Crystal & Space group & Case & Theory & Remark & Result & measured \\
\hline
Mg4NiV3P16O48 & P-1 & - & r2SCAN+U & - & volumetric mass density 3.03 g cm⁻³; ΔE vs. competing phases 7 meV/atom & - \\
orthorhombic Ga2GeO4F2 & Pnma & - & r2SCAN meta-GGA & - & lattice thermal conductivity κa at 300 K from r2SCAN BTE calculations 12.68 W/(m K); lattice contribution to the thermal conductivity along b at 300 K (Boltzmann transport, r2SCAN meta-GGA) 12.04 W/(m K); κph ∥ c (300 K, BTE, r2SCAN) 12.19 W/(m K); Λ50 at 300 K (phonon BTE, r2SCAN) 106.5 nm; lattice contribution to the thermal conductivity at 300 K (directional average, single isotope per element, r2SCAN + BTE) 12.42 W/(m K); four-phonon contribution to the total scattering rate of heat-carrying phonons at 300 K (BTE, r2SCAN) 3.4 % & - \\
monoclinic zirconium tin fluoride (ZrSnF6) & P2/c & neutral F monovacancy, site 4g at 0.31 0.17 0.81, F-rich & r2SCAN+rVV10 & - & E_form 5.6 eV & - \\
hexagonal magnesium titanium oxide (Mg2Ti3O8) & P63mc & Li incorporated on the Mg sublattice, site 2b at 1/3 2/3 0, in the growth that favours it most & r2SCAN with HSE06 band edges & - & formation energy (EF = Eg/2) 0.43 eV & - \\
triclinic AgGa(IO3)4 & P-1 & - & r2SCAN+rVV10 & - & volume per atom 14 A^3/atom & volume 14.57 Å³/atom (298 K, diffraction) \\
SrIrZn3 & P4/nmm & - & r2SCAN meta-GGA & - & intensity reflection coefficient at 450 nm 48 %; intensity reflection coefficient at 550 nm 56 %; intensity reflection coefficient at 633 nm 54 %; intensity reflection coefficient at 650 nm 54 % & - \\
monoclinic La4B2N5 & C2/m & - & r2SCAN meta-GGA & metallic, and in good metals electrons carry most of the heat & B/G 1.87; vl 6.01 km s⁻¹; vt 3.36 km s⁻¹; mean acoustic wave velocity 3.74 km s⁻¹; Debye temp. 452 K; κph,min 1.2 W/(m K) & - \\
orthorhombic strontium magnesium oxide (SrMgO2) & Pnma & CB electrons & HSE06+SOC & - & (S²σ/τ)_max at T = 300 K 2.5 ×10¹⁰ W/(m K² s); (S²σ/τ)_max at T = 600 K 7.0 ×10¹⁰ W/(m K² s); (S²σ/τ)_max at T = 900 K 13 ×10¹⁰ W/(m K² s) & - \\